Ru6La2CaP6 in No. 71 | r2SCAN | shear modulus: 66.6 GPa | Young's modulus: 166 GPa | Poisson ratio: 0.24 | density: 7.05 g/cm³ | hydrostatic bulk modulus: 88.7 GPa | universal anisotropy index: 2.0
PbCl2F in No. 139 | PET-MAD-S 1.6 (machine-learned potential) | volume: 32.8 Å³/atom
BiAsS3(0 0 1) in No. 62, S-terminated, with Bi beneath | r2SCAN+rVV10 | tensile surface stress averaged over directions: 0.2 N/m
Cu3GeS4 in No. 121 | r2SCAN | permittivity at 633 nm (ε1): 6.4 | permittivity at 633 nm (ε2): 1.2
NiAs-type SnIr, pressure: 6 GPa | GAM | lowest optical phonon at the zone centre (negative if imaginary): 112.8 cm⁻¹
Ruddlesden–Popper Nb2SrLi2O7 in No. 63 | r2SCAN | bulk modulus: 120 GPa
Nb2TiSr3O9 in No. 164 | HSE06 | calculated band gap: 0.00 eV
Ru2YbSi2 in No. 139, neutral Ru vacancy, 25 atoms/cell | HSE06 (remark: doubtful) | density of states within about 0.4 eV of the Fermi level: 0.420 states/eV per atom
amorphous O71.43Ta28.57, Cl interstitial defect, avg. over sites | HSE06 (remark: this method failed its lab check; a learned potential made the glass) | effective correlation energy U (charge 0): -1.13 eV
BaCaAs2 in P-6m2, (10-10) surface, ending in Ba over 2 As, from the bulk band edges | HSE06 | surface electron affinity: 1.44 eV
PtHfS4 in No. 164, -1% (0001) biaxial strain | r2SCAN+D3(BJ) | lowest optical phonon at the zone centre (negative if imaginary): 26.96 cm⁻¹
LaTi2MgC in P4/mmm | r2SCAN+SOC (remark: doubtful: the cells may be in different spin or electronic states, so their differences needn't come from the stated change) | density of states within about 0.2 eV of the Fermi level: 1.089 states/eV per atom
VHfS4 in No. 12 | r2SCAN+rVV10 | elastic constant (C11): 43.8 GPa | elastic constant (C12): 14.4 GPa | elastic constant (C13): 31.8 GPa | elastic constant (C22): 130 GPa | elastic constant (C23): 32.1 GPa | elastic constant (C33): 98.4 GPa
AlGa2Pd4Y in No. 166 | r2SCAN | volume: 16.7 Å³/atom
Mo2PrTlO8 in No. 126 | r2SCAN | highest phonon frequency: 937 cm-1 | mean phonon frequency: 345 cm-1 | Debye temperature of the mean phonon frequency: 662 K | widest phonon gap: 389 cm-1 | zero point energy: 64.2 meV/atom | isochoric specific heat at 298 K: 0.346 J/(g K)
orthorhombic tridymite (SiO2) in C2221 | HSE06 | calculated smallest direct gap: 7.408 eV; vs measured: SiO2 (P42/mnm): optical gap 8.75 eV (single crystal, 290 K, optical absorption threshold)
Au6CuMg3 in No. 11 | r2SCAN | formation energy: -0.41 eV/atom
cubic Y2O3 in Ia-3, Ge on Y's site next to interstitial O | PBE0 | transition level above valence band (+2/+1): 1.06 eV
PdMg4Sr in No. 51 | r2SCAN | formation energy: -0.32 eV/atom
WP2 in No. 36, spin polarization neglected | r2SCAN+rVV10 | density: 9.26 g/cm³ | cohesive energy: 5.59 eV/atom | states at Fermi level: 0.176 per eV per atom; vs measured: WP2 (MoP2 type, Cmc21): density 9.17 g/cm³
NaHI2 in No. 62 | r2SCAN+rVV10 | mean Bader basin volume (Na): 10.1 Å³ | mean Bader basin volume (H): 5.5 Å³ | mean Bader basin volume (I): 53.4 Å³
NdCe2Tl3S6 in No. 12 | r2SCAN+rVV10 | site moments without the 4f moments of Nd (Ce): 0.99 μB
Li3OsCl8 in C222 | r2SCAN | net magnetic moment: 0.00 μB/atom
Sn4Te3S in No. 166 | r2SCAN+rVV10 | electrons per atom (filled shells, Sn 5s): 1.9 | band centre from the Fermi level (filled shells, Sn 5s): -6.72 eV | electrons per atom (filled shells, Sn 5p): 1.9 | electrons per atom (filled shells, Te 5s): 1.8 | band centre from the Fermi level (filled shells, Te 5s): -11.97 eV | electrons per atom (filled shells, Te 5p): 4.3
Pd4LaSi2 in No. 136 | r2SCAN (remark: metallic, and in good metals electrons carry most of the heat) | bulk over shear modulus: 2.90 | longitudinal sound speed: 4.95 km/s | transverse sound speed: 2.41 km/s | mean sound speed: 2.70 km/s | Debye temperature: 313 K | minimum lattice thermal conductivity: 0.82 W/(m K)
RuCr5V6 in No. 71 | r2SCAN | resistivity times mean free path along worst axis: 10.5 ×10⁻¹⁶ Ω m² | spin polarisation of current: -11 %
Er2TbTl3Te6 in No. 12 | r2SCAN+rVV10 | electron density of states mass: 3.0 m_e | effective density of conduction states at 300 K: 1.3e+20 per cm³ | distance to the next conduction band: 0.08 eV | hole mass: 0.22 m_e | hole density of states mass: 0.22 m_e | effective density of valence states at 300 K: 2.5e+18 per cm³
TiNdLiO4 in No. 129, 300 K | r2SCAN | median free path (heat carriers): 14 nm | median speed (heat carriers): 3.2 km/s | median lifetime (heat carriers): 4.9 ps
bismuth selenide (0001) (R-3m)/tin diselenide (0001) (P-3m1) | r2SCAN+rVV10 | work of separation: 0.22 J/m² | shortest distance across: 3.42 Å | interface dipole: -0.01 eV
Hf2Pd3In in Cmmm | r2SCAN | electrons per atom (filled shells, Hf 5d): 2.8 | band centre from the Fermi level (filled shells, Hf 5d): -3.00 eV | electrons per atom (filled shells, Pd 4d): 9.2 | band centre from the Fermi level (filled shells, Pd 4d): -3.94 eV | electrons per atom (filled shells, In 5s): 1.1 | band centre from the Fermi level (filled shells, In 5s): -6.14 eV
TiHfBa2N4 in No. 99 | r2SCAN | electron Frohlich coupling: 1.30 | electron polaron binding: 67 meV | electron polaron mass: 0.54 m_e | mean longitudinal polar phonon: 53 meV
ZrURbTe5 in No. 51 | r2SCAN+rVV10 | sizes of spin moments (with spin-orbit coupling, U): 2.08 μB